{"formula": "tetragonal Sn₂RbBr₅(102) surface", "sg": "I4/mcm, no. 140", "case": "terminated by Sn over Br, from the bulk band edges", "xc": "HSE", "surface ionization energy [eV]": 6.32}
{"formula": "rhombohedral Sc₈Ge₃SiTe₄", "sg": "R3̄m, no. 166", "xc": "r²SCAN", "imaginary part of the dielectric constant due to interband transitions at 3 eV": 12, "imaginary part of the dielectric constant due to interband transitions at 5 eV": 7.5}
{"formula": "ZrV2Se4", "sg": "Cm", "case": "at 600 K", "xc": "r²SCAN", "lattice thermal conductivity [W m⁻¹ K⁻¹]": 2.7, "lattice thermal conductivity without isotope scattering [W m⁻¹ K⁻¹]": 2.7, "lattice thermal conductivity at a grain size of 100 nm [W m⁻¹ K⁻¹]": 2.1, "phonon thermal diffusivity Dph [mm²/s]": 1.4, "isochoric volumetric heat capacity [MJ/(m³ K)]": 1.93, "heat-capacity-weighted anharmonic phonon linewidth as a percentage of frequency": 2.1}
{"formula": "GaHf5S8", "sg": "C2/m", "xc": "r²SCAN", "C44 [GPa]": 34.0, "C55 [GPa]": 30.6, "C66 [GPa]": 39.1, "C15 [GPa]": 1.7, "C25 [GPa]": 2.2, "C35 [GPa]": 12.5}
{"formula": "CaPt7Bi2P2", "sg": "I4/mmm", "xc": "r²SCAN", "magnitude of the Bi quadrupole coupling constant [MHz]": 239, "Bi NQR frequency ν_NQR (highest line) [MHz]": 39.9, "electric field gradient Vzz at P [×10²¹ V/m²]": -2.65, "asymmetry parameter of the electric field gradient at P": 0.00}
{"formula": "TlCrP2S7", "sg": "C2", "xc": "r²SCAN shifted to the HSE06 gap", "threshold energy for direct absorption of 1 per micrometer [eV]": 2.96, "computed onset energy in excess of the band gap Eg [eV]": 0.09, "threshold energy for direct absorption of 10 per micrometer [eV]": 3.25, "direct-transition absorption coefficient α(589 nm) [per μm]": 0.00, "theoretical maximum power conversion efficiency of a 0.5 μm thick solar cell from direct absorption [%]": 4.9}
{"formula": "Sr2IrAu3Ga4", "sg": "P-4m2", "xc": "r²SCAN", "Ir 5d PDOS per atom integrated over occupied states": 8.2, "centroid of the occupied Ir 5d PDOS (EF = 0) [eV]": -2.49, "Au 5d PDOS per atom integrated over occupied states": 9.6, "centroid of the occupied Au 5d PDOS (EF = 0) [eV]": -5.25, "Ga 4s PDOS per atom integrated over occupied states": 1.4, "centroid of the occupied Ga 4s PDOS (EF = 0) [eV]": -6.49}
{"formula": "Ca2Pt4Zn3", "sg": "Cmce", "xc": "r²SCAN", "bulk modulus B [GPa]": 121}
{"formula": "monoclinic VCrLi₂O₄", "sg": "P2/m, no. 10", "xc": "r²SCAN+U", "computed Eg^dir [eV]": 1.47}
{"formula": "triclinic C₁₂H₁₂Na₂O₁₄Rb₂", "sg": "P1̄, no. 2", "xc": "r²SCAN+rVV10", "mean atomic volume [Å^3/atom]": 10.7, "lab value": "volume 11.22 Å³/atom (300 K, diffraction)"}
{"formula": "Ir2HfAl", "sg": "P4/mmm", "xc": "r²SCAN", "E_form [eV atom⁻¹]": -1.03}
{"formula": "Ag2CdSiTe3S", "sg": "Cm", "xc": "HSE06+SOC", "Seebeck coefficient α (undoped, direction of maximum σ, T = 600 K) [μV/K]": -195, "Seebeck coefficient α (undoped, direction of maximum σ, T = 900 K) [μV/K]": -114, "thermopower S at 600 K (undoped, direction of second-highest electrical conductivity) [μV/K]": -762, "thermopower S at 900 K (undoped, direction of second-highest electrical conductivity) [μV/K]": -545, "undoped Seebeck coefficient along the third-best conducting direction at 600 K [μV/K]": -744, "undoped Seebeck coefficient along the third-best conducting direction at 900 K [μV/K]": -526}
{"formula": "CuAu-ordered GaAlN2", "sg": "P-4m2", "case": "N on Ga's site", "xc": "HSE", "(−/2−) defect level above the top of the valence band [eV]": 3.84, "(−/2−) defect level below the bottom of the conduction band [eV]": 0.33}
{"formula": "antiperovskite BiSr₃N", "case": "C on the Bi site", "xc": "r²SCAN+rVV10 with HSE06 band edges", "no. of unpaired e⁻ (charge +1)": 2, "no. of unpaired e⁻ (charge 0)": 1, "no. of unpaired e⁻ (charge -1)": 0.00}
{"formula": "trigonal Eu₂H₃Cl", "sg": "P3̄m1, no. 164", "xc": "HSE", "computed energy gap [eV]": 1.26}
{"formula": "orthorhombic Ta₇B₂", "sg": "Pmmn, no. 59", "xc": "r²SCAN", "ρ [g/cm^3]": 15.79, "E_compound − E_competing phases [meV per atom]": 23, "atomisation energy per atom [eV atom⁻¹]": 7.96, "density of states at the Fermi energy [per eV per atom]": 0.73}
{"formula": "K2HfH6", "sg": "P-62m", "case": "(10-10) surface, 16.3 Å film", "xc": "WC", "remark": "doubtful: it includes the strain energy of another functional's geometry", "surface energy γ [J m⁻²]": 0.40}
{"formula": "tetragonal NiCu₂Ir", "sg": "I4/mmm, no. 139", "case": "-0.8% biaxial strain in the (100) plane", "xc": "GGA-PBEsol", "c-axis lattice parameter [Å]": 7.268, "ρ [g/cm^3]": 13.22, "average nearest-neighbor distance ⟨dNN⟩ [Å]": 2.546, "minimum first-shell coordination distance d_min of Cu [Å]": 2.543, "largest Cu–ligand distance in the first coordination shell [Å]": 2.582, "out-of-plane strain normal to (100) [%]": 1.238}
{"formula": "monoclinic Mg₃PdO₈B₂", "sg": "C2/m, no. 12", "xc": "r²SCAN", "gravimetric heat capacity at constant volume (298 K) [J/(g K)]": 0.681}
{"formula": "monoclinic Sn₄Cu₂Ba₃", "sg": "C2/m, no. 12", "xc": "r²SCAN", "C46 [GPa]": 0.5}
{"formula": "monoclinic ScLiP₂O₇", "sg": "P2₁, no. 4", "xc": "r²SCAN", "closest P–O contact distance [Å]": 1.50, "closest Li–O contact distance [Å]": 1.95, "closest Sc–O contact distance [Å]": 2.03}
{"formula": "CuPd (110) deposited on AlN (101̄0)", "xc": "r²SCAN+rVV10", "remark": "this method failed its lab check", "work of separation [J m⁻²]": 2.47, "W_adh (upper limit 2 × metal surface energy) [J m⁻²]": 2.47, "contact angle [deg]": 75}
{"formula": "Co2NiSn3", "sg": "Cmmm", "xc": "r²SCAN", "magnetization M [Bohr magnetons per atom]": 0.00}
{"formula": "LaYTe3", "sg": "Pnma", "xc": "r²SCAN shifted to the HSE06 gap+SOC", "computed onset energy in excess of the band gap Eg [eV]": 0.59, "threshold energy for direct absorption of 10 per micrometer [eV]": 2.00, "direct-transition absorption coefficient α(589 nm) [per μm]": 11, "theoretical maximum power conversion efficiency of a 0.5 μm thick solar cell from direct absorption [%]": 7.8}
{"formula": "tetragonal FeTa₅", "sg": "P4/mmm, no. 123", "xc": "r²SCAN", "cell length a [Å]": 3.205, "c-axis lattice parameter [Å]": 9.872, "ρ [g/cm^3]": 15.72, "average nearest-neighbor distance ⟨dNN⟩ [Å]": 2.775}
{"formula": "Se_As or Se_P at the In₀.₅Al₀.₅As/InP(001) interface", "case": "1.43×10¹⁴ per cm²", "xc": "HSE", "energy at the P site in bulk InP relative to the main interface site [eV]": 0.00, "energy difference ΔE when replacing P in the fourth InP atomic layer, measured from the main interface site [eV]": 0.00, "E_rel (P site, InP atomic layer 2, main interface site = 0) [eV]": 0.00, "energy at the As site in bulk In₀.₅Al₀.₅As relative to the main interface site [eV]": 0.09}
{"formula": "Ta3Mo", "sg": "Pmma", "xc": "r²SCAN", "computed E_gap with SO coupling [eV]": 0.00}
{"formula": "CaTbGaTe4", "sg": "Pnma", "case": "(111) surface", "xc": "r²SCAN+rVV10", "surface energy γ [J m⁻²]": 0.53}
{"formula": "MnFeN2", "sg": "R3m", "xc": "r²SCAN", "Bader partial charge averaged over Mn sites [e]": 1.44, "Bader partial charge averaged over Fe sites [e]": 1.39, "Bader partial charge averaged over N sites [e]": -1.41}
{"formula": "orthorhombic VYO₄", "sg": "Cmcm, no. 63", "xc": "r²SCAN", "C44 [GPa]": 42.4, "C55 [GPa]": 58.5, "C66 [GPa]": 18.9}
{"formula": "NaLiY2Te4", "sg": "P2/m", "xc": "r²SCAN shifted to the HSE06 gap+SOC", "computed onset energy in excess of the band gap Eg [eV]": 1.05, "threshold energy for direct absorption of 10 per micrometer [eV]": 2.69, "direct-transition absorption coefficient α(589 nm) [per μm]": 0.00, "theoretical maximum power conversion efficiency of a 0.5 μm thick solar cell from direct absorption [%]": 6.8}
{"formula": "Ni2FeTaO6", "sg": "R3", "xc": "OFR2", "remark": "doubtful: it includes the strain energy of another functional's geometry", "E_form [eV atom⁻¹]": -1.72}